Calculated properties

compound; symmetry; case; experiment; theory; volume [Å³ per atom]
Ta7Ca6N14; R-3, #148; -; -; r²SCAN; 12.3
GaZn3Ir2Sr2; Cm, #8; -; -; r²SCAN; 21.3
RhAg3Cl2F6; C2/m, #12; -; -; r²SCAN; 16.2
MnCo7; Fm-3m; -; -; r²SCAN; 11.2
W13Ta3; Amm2, #38; -2% uniaxial strain parallel to [010]; -; GGA-PBEsol; 15.9
Ag5Te4; I4/m; -; -; r²SCAN; 24.6
AuPd3; I4/mmm, #139; -; -; EAM (force field); 15.3
CrMn2NaF8; Cmmm, #65; -; -; r²SCAN+U; 12.8
Pb4O8BP; P2_1/c, #14; -; volume = 15.17 Å³/atom (296 K, diffraction); r²SCAN; 15.3
ZnBeSe2; Cm, #8; +1.6% uniaxial strain parallel to [010]; -; HSE; 20.0
Al5Ni3PtCo; I4mm, #107; biaxial ε_∥ = -1.5%, (001) plane; -; r²SCAN; 12.1
Bi3GaAg3Sc; P4mm, #99; -; -; r²SCAN+rVV10; 23.2
Sr2S2O7; Cm, #8; -; -; r²SCAN; 15.0
ScPt3; P63/mmc; -; ScPt3 (Pm-3m): volume = 15.45 Å³/atom (diffraction); r²SCAN; 15.8
Ti2P; Pnma; -; Ti2P (P-62m): volume = 14.75 Å³/atom (diffraction); PET-OMat-S (machine-learned potential); 14.8
MnPt; P4/mmm, #123; +2.25% uniaxial strain parallel to [100]; unstrained MnPt (P4/mmm): volume = 14.66 Å³/atom (diffraction); GGA-PBEsol; 14.1
L12 Ni3Mn; -; biaxial ε_∥ = +1.6%, (001) plane; unstrained Ni3Mn (Pm-3m): volume = 11.60 Å³/atom (diffraction); optB88-vdW; 11.4
CrTi5N6; C2/m; -; -; r²SCAN; 9.4
B1 ZrN; -; -; volume = 11.99 Å³/atom (diffraction); GGA-PBE; 12.1
C10H12O14Y2; P-1, #2; -; volume = 9.95 Å³/atom (295 K, diffraction); r²SCAN+rVV10; 9.5
Sn2As2Te5; P-3m1, #164; biaxial ε_∥ = +2%, (0001) plane; -; DFT-LDA; 29.0
VNbS5; P2_1/m, #11; -; -; r²SCAN+rVV10; 18.9
MoTl3F6; R-3m, #166; -; -; r²SCAN+U; 18.8
YbWF6; Fm-3m; -; -; OFR2; 17.7
DyLiOF2; Cmcm, #63; -; -; r²SCAN; 11.6
Na5V3Cl12; P-62m; -; -; r²SCAN+U; 21.9
Sb2Se5; Fdd2; -; -; r²SCAN+rVV10; 29.4
Mg2Ba3As4; C2/m, #12; under 4.5 GPa pressure; -; SOGGA; 26.1
Zr3C2N; I4/mmm; -; -; r²SCAN; 12.7
BiLuLa3Sb3; Amm2, #38; -; -; PET-OMat-S (machine-learned potential); 33.9
YLiCs2I6; Fm-3m, #225; -1% uniaxial strain parallel to [110]; -; B1WC; 40.8
c-In2O3; -; biaxial ε_∥ = +1.5%, (111) plane; unstrained In2O3 (Ia-3): volume = 12.94 Å³/atom (diffraction); PET-MAD-S 1.6+D3(BJ) (machine-learned potential); 13.2